Simulation summary

Calculations on MgTiVO4 in P4_122 with r2SCAN+U yield a cell volume per atom of 10.9 Å³/atom.
Calculations on hexagonal FeTe with CHGNet 0.3.0 (machine-learned potential) yield a cell volume per atom of 18.4 Å³/atom. Experiment gives FeTe (P63/mmc) a volume of 17.67 Å³/atom (diffraction).
With r2SCAN+rVV10, we obtain for Ge2(BF4)F3 in Pnma a cell volume per atom of 13.4 Å³/atom.
With r2SCAN+rVV10, we obtain for Cu2RuS3 in Cc a cell volume per atom of 17.3 Å³/atom.
Calculations on Ca3MoN4 in Pnma with DFT-r2SCAN yield a cell volume per atom of 14.4 Å³/atom.
With PET-OMAD-S (machine-learned potential), we obtain for CdHgZn3S5 in Imm2 a cell volume per atom of 21.4 Å³/atom.
Calculations on SrHPO3·H2O in P2_1/c with r2SCAN+rVV10 yield a cell volume per atom of 11.2 Å³/atom. As measured, SrHPO3·H2O (P21/c) has a volume of 11.58 Å³/atom (diffraction).
Calculations on La2MnIr3Si4 in P-4m2 with DFT-r2SCAN yield a cell volume per atom of 17.8 Å³/atom.
With DFT-r2SCAN, we obtain for BaCuOsO5 in C2/c a cell volume per atom of 13.7 Å³/atom.
Calculations on BaRhGe3 in Fmm2 with DFT-HSE06 yield a cell volume per atom of 21.0 Å³/atom.
Calculations on Mo2Ni3Si in Amm2 with DFT-r2SCAN yield a cell volume per atom of 12.0 Å³/atom.
With DFT-HSE06, we obtain for SnGe5 in Imm2 (biaxially strained by +4.5% in the (010) plane) a cell volume per atom of 26.7 Å³/atom.
With DFT-r2SCAN, we obtain for Zr4PbC3 in R-3m a cell volume per atom of 15.9 Å³/atom.
Calculations on NaPb3Cl7 in Cmcm with r2SCAN+rVV10 yield a cell volume per atom of 28.8 Å³/atom.
Calculations on TaFeIr2 in I-4m2 with DFT (LDA) (remark: not the ground state; doubtful) yield a cell volume per atom of 13.7 Å³/atom.
With r2SCAN+U, we obtain for V2O3 in Ibca a cell volume per atom of 10.4 Å³/atom. Measurements on V2O3 (R-3c) find a volume of 9.88 Å³/atom (diffraction).
With r2SCAN+D3(BJ)+SOC, we obtain for WMoAuAl5 in Pmm2 a cell volume per atom of 14.8 Å³/atom.
With SOGGA11, we obtain for Zr5Ga in Cmmm a cell volume per atom of 21.9 Å³/atom.
With DFT-PBEsol, we obtain for Sc3CoRh2Pt6 in C2/m (biaxially strained by -3.6% in the (001) plane) a cell volume per atom of 14.2 Å³/atom.
Calculations on Ag2NiAu in P4/mmm with DFT-r2SCAN yield a cell volume per atom of 15.5 Å³/atom.
With PET-OMat-S (machine-learned potential), we obtain for ZnTl2 in I4/mcm a cell volume per atom of 26.1 Å³/atom.
With DFT-r2SCAN, we obtain for ordered Na0.75Li0.25H in Cmmm a cell volume per atom of 12.4 Å³/atom.
With DFT-PBEsol, we obtain for NbV2W9 in Immm a cell volume per atom of 15.4 Å³/atom.
Calculations on CsRbHf4Zr4N10 in P2/m with r2SCAN+rVV10 yield a cell volume per atom of 13.6 Å³/atom.